Calculated properties

Formula; Space group; Case; Functional; Remark; Result; experimental value
F-43m InAs(100) on Ima2 Sr2In2O5(100); -; -; r2SCAN+rVV10 with HSE06 band edges; -; "valence offset (film less substrate) 0.480 eV; conduction offset (film less substrate) -1.53 eV"; -
FeB4; Pnnm; copper substitutional on iron, substitution level 1/8; DFT (PBEsol); -; density of states within about 0.4 eV of the Fermi level 0.340 states/eV per atom; -
BaAg2CuF8; I-4; -; DFT (r2SCAN); -; "nearest neighbours (Cu–F) 1.90 Å; nearest neighbours (Ag–F) 1.94 Å; nearest neighbours (Ba–F) 2.67 Å"; -
La23Mg4Rh7; P6_3mc; -; DFT (r2SCAN); -; electrons outside the atoms per formula unit 0.07; -
PbHgMnO4; Imma; -; r2SCAN+U; -; "nearest neighbours (Mn–O) 2.12 Å; nearest neighbours (Pb–O) 2.21 Å; nearest neighbours (Hg–O) 2.25 Å"; -
Ba2ZnSeO6; Fm-3m; +2.4% isotropic strain within the (001) plane; hybrid DFT (HSE06); -; volume 13 Å³/atom; -
LiYb2OsO6; P2_1/c; -; DFT (r2SCAN); -; "electrons per atom (filled shells, O 2p) 4.9; band centre from the valence band top (filled shells, O 2p) -3.66 eV"; -
RhIr4Al5; P4/mmm; -; DFT (r2SCAN); -; formation energy -1.1 eV/atom; -
Ti2V; Cmmm; -; DFT (r2SCAN); -; bulk modulus 106 GPa; -
Ca8N; Fm-3m; -; DFT (r2SCAN); -; "log moment slope with log volume -1.73; hydrostatic bulk modulus 20.3 GPa"; -
tantalum nitride (110)/arsenene monolayer contact; -; -; r2SCAN+rVV10 with HSE06 band edges; "the sheet didn't stay whole; this method failed a lab check: a barrier's change between two contacts, against spectra"; "electron barrier 1.158 eV; hole barrier 0.947 eV"; -
KMo3S3; P6_3/m; -; DFT (r2SCAN); -; density 4.68 g/cm³; -
HfZrRh; P4/mmm; -; DFT (r2SCAN); -; "states at the Fermi level per eV per atom of its element (Hf 5d) 0.57; states at the Fermi level per eV per atom of its element (Zr 4d) 0.59; states at the Fermi level per eV per atom of its element (Rh 4d) 0.57"; -
Ba2MgInZn2Ga4; C222; -; DFT (r2SCAN); -; lowest optical phonon at the zone centre (negative if imaginary) 53.88 cm⁻¹; -
MnCo2Ge; Fm-3m; +3% isotropic strain within the (001) plane; PET-OMat-S (machine-learned potential); -; "energy relative to the unstrained cell 15.54 meV/atom; mean in-plane stress, positive in tension 7.106 GPa"; -
ZnWO4; P2/c; -; DFT (PBEsol); without LO-TO splitting; highest zone-center phonon frequency 880 cm-1; highest zone-centre phonon 906 cm⁻¹ (Raman spectroscopy)
Ag2Te; P42_12; -; r2SCAN+rVV10; -; density 7.51 g/cm³; Ag2Te (hessite, P21/c): density 8.5 g/cm³
TiPt9Ga2; P4/mmm; -; DFT (r2SCAN); -; states at the Fermi level 0.58 per eV per atom; -
MgV4O8F4; P1; -; r2SCAN+U; -; distance to the next valence band of its spin 0.13 eV; -
Li2Tl2NpTe4; C2/m; -; r2SCAN+rVV10; -; "mean Bader charge (Li) 0.87 e; mean Bader charge (Tl) 0.50 e; mean Bader charge (Np) 1.69 e; mean Bader charge (Te) -1.11 e"; -
zircon-type BiVO4; -; vacant oxygen site, at the chemical potential limit most favorable to the defect; r2SCAN with HSE06 band edges; further charges may be stable; formation energy with Fermi level in mid gap 0.49 eV; -
BaIn2; Fd-3m; -; hybrid DFT (HSE06); doubtful: it includes the strain energy of another functional's geometry; formation energy -0.5 eV/atom; -
Co2CuIn2; I4/mmm; +2.4% uniaxial strain along [100], other dimensions held; DFT (PBEsol); -; net magnetic moment 0.6 μB/atom; -
magnesium oxide (100) [Fm-3m] on a titanium nitride (100) [Fm-3m] substrate; -; -; r2SCAN+rVV10; this method missed its lab check; "static permittivity of the film's bulk crystal along the normal 9.38; electronic permittivity of the film's bulk crystal along the normal 3.01"; -